PbSiCSn (space group Cm, No. 8) (at 1.5 gigapascals) was studied in PBEsol, where its b-axis lattice constant equals 3.205 Å, its average distance from each atom to its closest neighbor equals 2.255 Å, its min. C–1NN distance equals 1.857 Å and its maximum first-shell bond length around carbon equals 1.889 Å.
monoclinic Ga2S3 (space group Cc) was studied in PET-OMAD-S (machine-learned potential), where its K0 equals 33 GPa. Experiment gives it a bulk modulus of 49 GPa (powder, high-pressure X-ray diffraction data of Lai et al.).
Al3PN2 (space group I-4m2) was studied in PET-OMat-S (machine-learned potential), where its lowest optical phonon frequency at Γ (imaginary shown as negative) equals 197.2 1/cm.
1T-PtSe2 (space group P-3m1) was studied in PBE+D3(BJ), where its a equals 3.773 Å, its unit cell dimension c equals 4.793 Å, its volumetric mass density equals 9.919 g/cm3, its average distance from each atom to its closest neighbor equals 2.527 Å and its mean interlayer distance equals 4.793 Å. Measurements on it find a = 3.724, c = 5.062 Å (trigonal, C6) and a density of 9.53 g/cm³.
ScZn2 (space group P63/mmc, No. 194) was studied in linear response in PBEsol, where its electron-phonon coupling constant λ equals 0.50.
Cs3LuI6 (space group C2) was studied in HSE06, where its calculated min. direct gap equals 4.86 eV.
Within AM05, half-Heusler titanium cobalt antimonide (remark: doubtful: the differences between the cells may be largely numerical noise or rounding) is found to have a lowest optical phonon frequency at Γ (imaginary shown as negative) of 243.4 1/cm.
GeC (space group R-3m) (-1.2% uniaxial strain along [0001]) was studied in PBE+D3, where its me* equals 0.31 m_e.
NaMnBr3 (space group R3c) was studied in r2SCAN+U+rVV10, where its volumetric mass density equals 3.94 g/cm3 and its formation energy ΔEcp relative to the most competing phases equals 41 meV/atom.
AgAlGeSe4 (space group I-4, No. 82) was studied in r2SCAN, of the electrons alone, at long wavelengths, where its optical index n equals 2.540 and its double refraction equals 0.034.
Within PBEsol, layered lithium cobaltate (space group R-3m, No. 166) (+1.2% (0001) biaxial strain) is found to have an E_strain of 2.755 meV/atom and an average in-plane stress (tensile positive) of 5.021 GPa.
Within PBEsol, Pd2HgZn (space group I4/mmm) is found to have a net magnetization of 0.00 Bohr magnetons per atom.
Within HSE06, a (1 0 0) slab of ordered PbSe0.6Te0.4 (space group C2/m, No. 12) (6.5 Å slab) is found to have a calculated Eg (direct) of 0.997 eV.
beta1-Cu3Al (space group Fm-3m) (+1.6% biaxial strain in the (001) plane) was studied in PBEsol, where its calculated bandgap energy equals 0.00 eV.
A sheet of SnSb2Se2Te2 (space group R3m) (1 layer) was studied in PBE+D3(BJ), where its average distance from each atom to its closest neighbor equals 2.928 Å, its out-of-plane distance between the outermost atoms equals 10.63 Å and its a equals 4.177 Å.
ReCoBe (space group Imma, No. 74) was studied in r2SCAN, where its ΔEf equals -0.21 eV atom⁻¹.
Within PBEsol+DMFT at 600 K with a fixed double counting, paramagnetic, CoVO3 (space group P-1) (double counting: fixed, kelvin: 600) is found to have an Eg (DMFT, paramagnetic) of 0.0 eV, a DMFT mass enhancement 1/Z of 1.7, a DMFT Sommerfeld coefficient Cel/T per formula unit of 26.5 mJ/(mol K²), a DMFT long-time local moment along one axis in the paramagnetic state, maximum over sites of 2.7 Bohr magnetons and a largest instantaneous local magnetic moment along one axis from DMFT of 2.80 Bohr magnetons.
Sc2BC2 (space group I4/mmm) was studied in AM05, where its volume equals 11.6 Å3/atom.
Within PBEsol, W4Nb (space group R-3m, No. 166) is found to have a ρλ perpendicular to the c-axis of 9.198 10⁻¹⁶ Ω m², a product of resistivity and electron mean free path along the c direction of 8.344 10⁻¹⁶ Ω m², a Poisson's ratio (Hill) of 0.300, a polycrystalline P-wave velocity of 5.255 km/s, a S-wave velocity of the polycrystalline material of 2.810 km/s and a Debye temperature from elastic constants of 370.9 K.
LiSbSe2 (space group Cm) was studied in PBE (remark: doubtful: the gap is so narrow that the bands may be crossed or inverted), where its calculated bandgap energy equals 0.11 eV.
PdSeO3 (space group C2/m) was studied in r2SCAN+rVV10, where its r2SCAN+vdW average phonon linewidth-to-frequency ratio at room temperature equals 2.0 %, its κL,max/κL,min (r2SCAN+vdW, 300 K) equals 4.5, its phonon mean free path at 50% cumulative lattice thermal conductivity at room temperature (BTE, r2SCAN) equals 17.7 nm, its isotopically pure average lattice thermal conductivity at room temperature (r2SCAN, BTE) equals 4.34 W/mK, its proportion of heat-carrying phonon scattering due to four-phonon interactions in an r2SCAN BTE calculation at room temperature equals 18 % and its largest principal value of the lattice thermal conductivity tensor at room temperature from r²SCAN with van der Waals interactions equals 7.8 W/mK.
Within PET-MAD-S 1.6 (machine-learned potential), zinc-blende ZnSe (space group F-43m, No. 216) ((110) biaxial strain, ε∥ = +3%, ε⊥ = 0) is found to have an E_strain of 17.42 meV/atom and an average in-plane stress (tensile positive) of 3.824 GPa.
NiCuSn2 (space group P-3m1, No. 164) was studied in r2SCAN, where its density of states N(E) averaged over approximately EF ± 0.2 eV equals 0.368 states/eV per atom, its avg. Fermi velocity vF equals 9.026 10⁵ m/s, its polarization-averaged intraband plasma energy equals 7.122 eV, its ωp (basal plane) equals 7.654 eV, its intraband plasma energy for polarisation parallel to the c axis equals 5.917 eV and its directionally averaged resistivity–mean free path product equals 9.538 10⁻¹⁶ Ω m².
Within r2SCAN, platinum (space group Fm-3m, No. 225) (at 10 gigapascals) is found to have a density of states N(E) averaged over approximately EF ± 0.2 eV of 1.653 states/eV per atom, an avg. Fermi velocity vF of 4.601 10⁵ m/s, a polarization-averaged intraband plasma energy of 9.176 eV and a directionally averaged resistivity–mean free path product of 3.506 10⁻¹⁶ Ω m². As measured, Pt (Fm-3m) at ambient pressure has a plasma energy of 5.15 eV (Drude fit by eye to infrared optical constants).
delafossite copper indium oxide was studied in LDA, where its volume equals 13.3 Å3/atom. As measured, CuInO2 (R-3m) has a volume of 13.60 Å³/atom (diffraction).
Within r2SCAN+U, BaNiO2 (space group Fdd2, No. 43) is found to have a volumetric mass density of 6.15 g/cm3.
Within PET-OMAD-S (machine-learned potential), InAl2P2As (space group I-4m2, No. 119) is found to have a second-order elastic constant C44 of 44.87 GPa, a Poisson's ratio (Hill) of 0.292, a HV (empirical estimate) of 5.196 GPa, a polycrystalline P-wave velocity of 5.624 km/s, a S-wave velocity of the polycrystalline material of 3.045 km/s and a Debye temperature from elastic constants of 356.8 K.
Within PET-OMAD-S (machine-learned potential), cubic diamond (carbon) (+1.6% (001) biaxial strain) is found to have a lattice thermal conductivity (κxx + κyy + κzz)/3 at room temperature of 1803 W/mK, a phonon thermal conductivity perpendicular to the c-axis at room temperature of 1813 W/mK, a lattice thermal conductivity parallel to c (300 K) of 1783 W/mK and an average lattice thermal conductivity of the isotopically pure crystal at room temperature of 2438 W/mK. Experiment gives unstrained C (diamond, Fd-3m) a thermal conductivity of 2000 W/(m K) (type I).
Within HSE06, LiZrIrSn (space group P63mc, No. 186) is found to have a calculated bandgap energy of 0.00 eV.
Within HSE06, Bi2Te (space group P-3m1) is found to have a calculated bandgap energy of 0.00 eV.
Within PET-OMAD, quasi-harmonic to first order (on a structure that the potential relaxed and DFT didn't), Hf6CoBi2 (space group P-62m, No. 189) is found to have a direction-averaged linear CTE at room temperature (MLIP) of 4.5 ppm/K, an a-axis CTE at room temperature (MLIP) of -9.7 ppm/K, a linear thermal expansion coefficient along the b axis at room temperature from a machine-learned potential of -9.7 ppm/K and a thermal expansion coefficient along the c axis at room temperature from a machine-learned potential of 32.9 ppm/K.
Within PBE, V7Ir9 (space group I4/mmm) is found to have a volumetric mass density of 15.50 g/cm3, a formation energy ΔEcp relative to the most competing phases of 36 meV/atom, an E_coh per atom of 6.97 eV atom⁻¹ and a density of states at the Fermi level of 0.94 per eV per atom.